In the lab, ErPO4 (I41/amd) shows a formation enthalpy of -1985 kJ/mol (powder, 298 K, oxide-melt drop solution calorimetry). At the vdW-DF3-opt2 level, tetragonal erbium(III) phosphate shows an energy of formation of -3.23 eV per atom.
According to r²SCAN+SOC, a neutral N vacancy in CaTaNO2 (space group I4/mcm) (40-atom cell, from the pure elements) has a defect formation energy of 3.49 eV.
At the r²SCAN+rVV10 with HSE06 band edges level, a native S interstitial in Janus SnSeS (space group P3m1) (in the growth limit that most favours this defect) (remark: further charges may be stable) shows a formation energy with Fermi level in mid gap of 0.96 eV.
At the BEEF-vdW level, the magnesium zinc oxide MgZn2O3 (space group P3m1) (+3% equibiaxial strain in (0001), other strain components zero) shows an energy relative to the unstrained cell of 18.25 meV/atom and a mean in-plane stress, positive in tension of 7.703 GPa.
According to r²SCAN, the (110) face of palladium bismuth sulfide Pd3Bi2S2 (space group I213) (top layer a half-occupied layer of Pd, then S) has a work function of 4.65 eV.
At the r²SCAN level, Tm2CdS4 (space group Fd-3m) (at 600 K) shows a frequency below which heat is carried in 100 nm grains (50%) of 41 cm-1 and a frequency below which heat is carried in 100 nm grains (90%) of 109 cm-1.
At the r²SCAN level, the scandium palladium germanide Sc6PdGe2 (space group P-62m) shows a field gradient Vzz (Pd) of 12.5 ×10²¹ V/m², a field gradient's asymmetry (Pd) of 0.00, a quadrupole coupling size (Pd) of 199 MHz, a highest NQR line (Pd) of 59.6 MHz, a field gradient Vzz (Ge) of 3.53 ×10²¹ V/m² and a field gradient's asymmetry (Ge) of 0.00.
At the r²SCAN level, NaCl3 (sodium trichloride) (space group Pnma) shows an energy above hull of 72 meV/atom, a cohesive energy of 2.27 eV/atom and a density of 2.25 g/cm³.
At the revTPSS level, Mn3Be (space group Pm-3n) shows an energy of formation of -0.12 eV per atom.
According to r²SCAN, La2PtAu (space group Amm2) has an interband ε2 (0.5 eV) of 56, an interband ε2 (0.75 eV) of 29, an interband ε2 (1 eV) of 21, an interband ε2 (1.25 eV) of 17, an interband ε2 (1.5 eV) of 16 and an interband ε2 (2 eV) of 10.
According to r²SCAN+rVV10, C6H24F2N12O10P2 (space group P1) has a hole mass (at 2° from [011]) of 5.1 m_e.
At the r²SCAN level, the scandium aluminum oxide Sc3AlO (space group Pm-3m) shows a bulk modulus of 109 GPa.
At the r²SCANh level, Ag24Sb7SiS32 (space group Cm) shows a density of 4.89 g/cm³ and an energy above competing phases of 12 meV/atom.
At the r²SCAN level, C19H16O2 (space group P-1) shows a r2SCAN gap without the coupling of 3.17 eV.
At the r²SCAN level, the lanthanum manganese sulfide LaMnS3 (space group Pnma) shows a states at the Fermi level of 0.092 per eV per atom.
According to r²SCAN, the Ta-Rh-Ni compound TaRh2Ni (space group Amm2) has a volume of 13.7 Å³ per atom.
According to r²SCAN+rVV10, SrLaAuSTe2 (space group Cmcm) (+1.6% biaxial strain in the (001) plane, other dimensions held) has a calculated band gap of 1.03 eV.
According to r²SCAN+rVV10, the manganese iridium telluride Mn2IrTe6 (space group P-31m) has a shear modulus of 18.1 GPa, a Young's modulus of 47.3 GPa, a Poisson ratio of 0.31, a density of 7.64 g/cm³, a hydrostatic bulk modulus of 38.6 GPa and a universal anisotropy index of 1.4.
At the r²SCAN level, the Y-Pt compound YPt5 (space group P6/mmm) shows a states at Fermi level with spin-orbit coupling of 0.67 per eV per atom and a cohesive energy with spin-orbit coupling of 5.69 eV/atom.
According to r²SCAN+rVV10, KAl2Br7 (space group P21/c) has an energy above hull of 11 meV/atom, a cohesive energy of 3.31 eV/atom and a density of 3.27 g/cm³.
At the PBE0 level, Si3As4 (space group P-43m) (-1.5% uniaxial strain along [111]) shows a calculated band gap of 1.57 eV.
According to r²SCAN, the Y-Ga-Bi compound YGa2Bi (space group P4/mmm) has a permittivity at 633 nm (ε1) of -19 and a permittivity at 633 nm (ε2) of 28.
According to r²SCAN, the Ca-La-Ir-Ga compound CaLaIr2Ga (space group Imm2) has a field gradient Vzz (Ca) of -3.35 ×10²¹ V/m², a field gradient's asymmetry (Ca) of 0.53, a quadrupole coupling size (Ca) of 3.30 MHz, a highest NQR line (Ca) of 0.688 MHz, a field gradient Vzz (La) of -12.8 ×10²¹ V/m² and a field gradient's asymmetry (La) of 0.49.
According to HSE06, Li2CuBr3 (space group Imm2) has a calculated band gap of 3.81 eV.
At the r²SCAN level, the Zr-Sn compound Zr8Sn (space group I4/mmm) shows a states at Fermi level with spin-orbit coupling of 1.00 per eV per atom.
At the r²SCAN with spin–orbit coupling level, the calcium palladium oxide CaPdO3 (space group Pnma) shows a valence spin splitting of 0.00 meV, a valence spin splitting coefficient α of 0.00 eV Å, a conduction spin splitting of 0.00 meV and a conduction spin splitting coefficient α of 0.00 eV Å.
According to r²SCAN shifted to the HSE06 gap, the potassium sodium palladium fluoride K3NaPd2F9 (space group P-3m1) has a refractive index at 589 nm (across c) of 1.81 and a refractive index at 589 nm (along c) of 2.37.
According to r²SCAN, Sr/ZnTe(110) has an interface energy of -3.81 J/m².
According to r²SCAN, the La-Pd-Au compound LaPd3Au2 (space group P6/mmm) has a colour CIELAB (L*) of 81, a colour CIELAB (a*) of -1, a colour CIELAB (b*) of 3 and a colour CIELAB (C*) of 3.
According to r²SCAN, the V-Ir compound V5Ir (space group Cmmm) has a mean Bader basin volume (V) of 11.7 Å³ and a mean Bader basin volume (Ir) of 20.9 Å³.
At the HSE06 level, Rh(SO4)F (space group P-1) shows an electronic permittivity of 3.72, a refractive index of 1.93, a birefringence of 0.100, a reflectance below the gap of 0.100 and an electronic polarisability of 9.28 Å³ per formula unit.
At the r²SCAN level, CaPt2Si3 (space group C2/m) shows an energy of formation of -0.75 eV per atom.